* zinc-blende ZnSe [F-43m]: r²SCAN+D3(BJ) volume 22 Å³ per atom; vs measured: volume 22.55 Å³/atom (diffraction)
* ordered NaBr0.2Cl0.8 [No. 87]: GGA-PBE ρ 2.33 g/cm³, E_compound − E_competing phases 5 meV/atom, E_coh 3.04 eV/atom
* Hf2TiNbN4 [I-4m2]: GGA-PBEsol min. optical phonon freq. at Γ (imag. as negative) 142.3 1/cm
* NbMo2Al [No. 123]: SevenNet-0 (machine-learned potential) (remark: doubtful: it relaxed to a cell whose proportions differ from the given one's by over 8%) min. optical phonon freq. at Γ (imag. as negative) 106.3 1/cm
* tetragonal BaO2, -1.2% isotropic strain within the (001) plane: SevenNet-0 (machine-learned potential) min. optical phonon freq. at Γ (imag. as negative) 157.1 1/cm
* CdCl2 [No. 166], 2D sheet, 3 ML: DFT-LDA cleavage energy 0.2 J/m2
* ordered Mg0.75Cd0.25Te [No. 8]: GGA-PBEsol electron effective mass m* 0.15 m₀
* HfTaCN [No. 123]: r²SCAN volume 11 Å³ per atom
* cinnabar-type HgTe: r²SCAN+D4 lowest optical phonon frequency ω_opt(Γ) 22 1/cm, top of the phonon spectrum at Γ with the LO–TO correction applied 178 1/cm
* ordered NbSnS1.5Se2.5 [No. 156]: WC computed band gap E_g 0.0 eV
* SiPH6Br [No. 146]: r²SCAN+D4 ΔH_f -0.1 eV/atom
* ZrO2 [P42/nmc], +2% biaxial strain in the (001) plane: rVV10 energy relative to the unstrained structure 14.59 meV/atom, avg. in-plane stress (+ = tension) 9.846 GPa